Measured properties

formula, source, unit cell volume [Å³]
"Rb3Bi (Fm-3m, Z = 4, powder, X-ray diffraction)", experimental, 724.2
"C2H3O3 (P212121, Z = 8, 120 K, diffraction)", experimental, 593.5
"MnNbGe (P-62m, Z = 3, diffraction)", experimental, 134.5
"RbFeO2 (Pbca, 64 atoms per cell, 298 K, diffraction)", experimental, 1079
"Pr(OH)3 (hexagonal, P63/m, Z = 2)", experimental, 136.3
"NpSi (Pnma, Z = 4, diffraction)", experimental, 169.5
"Nd3BWO9 (hexagonal, P63, Z = 2, 300 K, powder XRD)", experimental, 359.9
"CdTm (CsCl type, Pm-3m, 2 atoms per cell, 298 K)", experimental, 49.15
"H4C3SN2O3 (P42/mbc, Z = 8, 301 K, diffraction)", experimental, 1085
"Tl2TeI6 (P21/c, 18 atoms per cell, diffraction)", experimental, 722.1
"Ca3SbFe3Si2O14 (langasite, P321, 23 atoms per cell, 300 K, x-ray powder diffraction)", experimental, 288.2
"MgZn2 (η (hexagonal), P63/mmc, Z = 4, precipitate in Al alloy matrix)", experimental, 198
"Dy6Mn23 (Th6Mn23 type, Fm-3m, Z = 4)", experimental, 1925
"Pr2B2MoO9 (P-1, 28 atoms per cell, 291 K, diffraction)", experimental, 356.7
"LaHg3 (MgCd3 type, P63/mmc, Z = 2)", experimental, 199.9
"KSn2Au4 (I-4c2, 28 atoms per cell, diffraction)", experimental, 640.1
"Lu2FeB6 (Pbam, Z = 4, diffraction)", experimental, 355
"Ni3Al (L1_2, Pm-3m, Z = 1, 298 K)", experimental, 46.23
"CeO2 (fluorite, Fm-3m, Z = 4, high-surface-area catalyst powder aged at 600 C)", experimental, 159.2
"Sr2Co2O5 (Ima2, 36 atoms per cell, diffraction)", experimental, 481.1
"C14H16Cl2PtS2 (P-1, Z = 1, 150 K, diffraction)", experimental, 400.3
"C6H11ON (C2/c, Z = 8, diffraction)", experimental, 1327
"C5H7O2N3 (P21/c, 68 atoms per cell, 290 K, diffraction)", experimental, 679.7
"Ni3B7ClO13 (Pca21, Z = 4, diffraction)", experimental, 870.3